Computed values

We ran DFT-HSE06 on zinc-blende GaP (F-43m) and found that its atomic volume is 20.4 Å^3/atom. Experimentally, it has a volume of 20.24 Å³/atom (diffraction). When TiTaV$_{2}$Ge$_{2}$ (P4mm, #99) is calculated with DFT-r2SCAN, the atomic volume is 15.1 Å^3/atom.